First-principles data

formula	space group	system	theory	volume [Å³/atom]	measured
trigonal AlRe8Ti3	No. 156	-3% (0001) biaxial strain	DFT-PBEsol	15	-
ZrTiIr6	Fm-3m	1 + 1 superlattice	MACE-MPA-0 (machine-learned potential)	15	-
monoclinic AcSiSe3	No. 14	-	r²SCAN+D4	27	-
CsPbBr3	P4/mbm	-	DFT-PBEsol	39	CsPbBr3 (Pnma): volume 39.66 Å³/atom (293 K, diffraction)
tetragonal Co2Sr3O6	No. 139	-	DFT-r2SCAN	13	-
monoclinic NbTeSe2	No. 10	-	r²SCAN+rVV10	26	-
BaAgZn2	Pmmn	-	DFT-r2SCAN	26	-
C8H8Ag2CoN6O11	P-1	-	r²SCAN+rVV10	10	-
monoclinic CoTeSe2	No. 12	-	DFT-r2SCAN	22	-
rhombohedral Sn2HgLi2F12	No. 148	-	r²SCAN+rVV10	12	-
cubic Cr3V3C	No. 227	-	DFT-r2SCAN	11	-
monoclinic SnCdSiO5	No. 15	-	MACE-MPA-0+D3(BJ) (machine-learned potential)	12	-
SnS2O6F2	P21/c	-	r²SCAN+rVV10	14	volume 14.92 Å³/atom (diffraction)
cubic USi3	No. 221	-	DFT-r2SCAN	16	volume 16.44 Å³/atom (diffraction)
trigonal Nb3TeI7	No. 156	-	SevenNet-l3i5+D3(BJ) (machine-learned potential)	31	-
Heusler InHfAu2	-	-	DFT-r2SCAN	19	volume 17.28 Å³/atom (diffraction)
orthorhombic PdRh3La4	No. 25	-	DFT-r2SCAN	24	-
hexagonal FeTi2N	No. 194	-	PET-OMat-S (machine-learned potential)	12	-
triclinic Fe2YO5	No. 2	-	r²SCAN+U	12	-
orthorhombic PbHgCu2Se2Te2	No. 42	-	DFT (LDA)	27	-
CoNi5	P-62m	-	DFT-r2SCAN	11	-
B2 CdLa	-	-	DFT-HSE06	31	volume 29.89 Å³/atom (diffraction)
monoclinic FeBa2Cl6	No. 14	-	r²SCAN+U+rVV10	27	-
orthorhombic AlPd3Y3	No. 63	-	DFT-r2SCAN	22	-